Au₉InBi₂ (P-1) | r2SCAN meta-GGA | resistivity–mean free path product along the worst axis 20.2 ×10⁻¹⁶ Ω m²
FeCo2Ge2 (Pmma) | r2SCAN meta-GGA | Fe local moment 2.75 Bohr magnetons
gadolinium hafnate (C2/m) | r2SCAN meta-GGA | maximum spin moment within an atomic sphere 6.84 Bohr magnetons
GeOF₂ (Pnna) | r2SCAN+rVV10 | vibrational Helmholtz free energy at 50 K 66 meV per atom | vibrational Helmholtz free energy at 100 K 63 meV per atom | vibrational Helmholtz free energy at 200 K 50 meV per atom | vibrational Helmholtz free energy at 298 K 28 meV per atom | vibrational Helmholtz free energy at 600 K -73 meV per atom | vibrational Helmholtz free energy at 1000 K -262 meV per atom
RbHf7N8 (P-6m2) | r2SCAN meta-GGA | ΔH_f -1.76 eV per atom
Fr₃RhO₃ (P2₁/m) | r2SCAN+rVV10 | average Fr Bader charge 0.82 e | average Rh Bader charge 0.86 e | average O Bader charge -1.11 e
C₈H₁₀INO (P-1) | r2SCAN+D3(BJ)-ATM (remark: doubtful) | m_h* (harmonic average over directions) 4.602 mₑ
zirconium molybdate (C2/m) | r2SCAN+rVV10 | shear modulus of elasticity 27.6 GPa | Young's modulus E 63.9 GPa | ν 0.16 | crystal density 4.35 g cm⁻³ | bulk modulus (K) 20.7 GPa | universal anisotropy factor A_U 3.5; vs experimental value: bulk modulus 19.1 GPa (δ); ZrMo2O8 (phase not stated): density 3.9 g/cm³
MnSiAs₂O₆ (P-1), compare: mixture | DFT (PBEsol) | PBEsol equilibrium volume 15.28 Å³/atom | PBEsol formation energy -1.731 eV per atom | largest magnetic moment on any atom in GGA-PBEsol 3.77 Bohr magnetons
PdTi2O6 (P42/mnm), no spin | r2SCAN meta-GGA | crystal density 5.23 g cm⁻³ | cohesive energy E_c 5.73 eV per atom
Ca₃Au₃Sn₂ (Cmcm) | r2SCAN meta-GGA | plasma frequency ω_p 3.39 eV | RMS Fermi velocity 4.52 ×10⁵ m/s | electrical resistivity times electron MFP 20.7 ×10⁻¹⁶ Ω m² | min. plasma freq. 2.47 eV | ω_p,max 4.33 eV | ρλ product along the best axis 13.1 ×10⁻¹⁶ Ω m²
wurtzite aluminum nitride | revTPSS | isotropic modulus of rigidity 120 GPa | E_iso 300 GPa | Poisson's ratio (polycrystalline average) 0.251 | second-order elastic constant C11 381 GPa | second-order elastic constant C12 136 GPa | second-order elastic constant C13 105 GPa; vs experimental value: shear modulus 131 GPa, Young's modulus 350 GPa (hexagonal, ceramic, approximate), Poisson's ratio 0.245 (ceramic, hot pressed, nearly 100% dense), C11 410 GPa, C12 149 GPa (wurtzite, 298 K), C13 99 GPa
MgV2O4 (Cm) | r2SCAN+U | rms vibrational amplitude of Mg in the a direction at 298 K 0.073 angstrom | u_rms(Mg) along b at 298 K 0.073 angstrom | root-mean-square displacement of magnesium along the c axis at 298 K 0.068 angstrom | rms vibrational amplitude of V in the a direction at 298 K 0.063 angstrom | u_rms(V) along b at 298 K 0.064 angstrom | root-mean-square displacement of vanadium along the c axis at 298 K 0.063 angstrom
YFI₂ (P6₃/mmc), -3% biaxial strain in the (11-20) plane | r2SCAN+D3(BJ) | volume per atom 26.9 Å³/atom
Au₃GaSb (P2₁/m) | r2SCAN meta-GGA | DOS at the Fermi level (SOC included) 0.31 per eV per atom
Ca₃Ga₂Al₉ (Immm) | r2SCAN meta-GGA | real part of the dielectric function at 633 nm -5.0 | imaginary relative permittivity (2nk) at 633 nm 30
tin monosulfide(100) slab (I4/m), 11.1 Å film | r2SCAN meta-GGA | E_vac − E_VBM 5.37 eV; vs experimental value: SnS (Pnma): surface ionisation energy 4.71 eV (single crystal, (100) face, XPS valence band edge and secondary electron cutoff)
ordered Sr₀.₅Ca₀.₅Ag₂In (R-3m) | r2SCAN meta-GGA | reflectivity (450 nm) 43 % | reflectivity (550 nm) 65 % | reflectivity (633 nm) 70 % | reflectivity (650 nm) 71 %
YCo₃Si₇ (R-3c) | r2SCAN meta-GGA | average Y Bader charge 1.69 e | average Co Bader charge -0.76 e | average Si Bader charge 0.08 e
CaCuScSeS₂ (Cmcm), valence-band holes | HSE06+SOC | thermopower at 900 K for a doping level of 1e+18 cm⁻³ 687 μV K⁻¹ | thermopower at 900 K for a doping level of 1e+19 cm⁻³ 489 μV K⁻¹ | thermopower at 900 K for a doping level of 1e+20 cm⁻³ 296 μV K⁻¹ | thermopower at 900 K for a doping level of 1e+21 cm⁻³ 121 μV K⁻¹
Hf₂CoNiSi₂Ge₂ (P1), P1 order with 50% unlike pairs | HSE06 hybrid DFT | average DOS within approximately ±0.4 eV of the Fermi level 0.273 states/eV per atom
TaNiCuAl (F-43m) | r2SCAN meta-GGA | n(Al 3p) per atom summed over filled states 2.7 | occupied Al 3p band centre relative to E_F -4.13 eV
Ruddlesden–Popper Sr₃Ti₂O₇, valence-band holes | HSE06+SOC | thermopower at room temperature for a doping level of 1e+18 cm⁻³ 627 μV K⁻¹ | thermopower at room temperature for a doping level of 1e+19 cm⁻³ 429 μV K⁻¹ | thermopower at room temperature for a doping level of 1e+20 cm⁻³ 240 μV K⁻¹ | thermopower at room temperature for a doping level of 1e+21 cm⁻³ 116 μV K⁻¹
ordered Sr₀.₂Ca₀.₈Se (C2/m), conduction electrons | HSE06+SOC | peak thermoelectric power factor per relaxation time at room temperature 10 ×10¹⁰ W/(m K² s) | peak thermoelectric power factor per relaxation time at 600 K 29 ×10¹⁰ W/(m K² s) | peak thermoelectric power factor per relaxation time at 900 K 50 ×10¹⁰ W/(m K² s)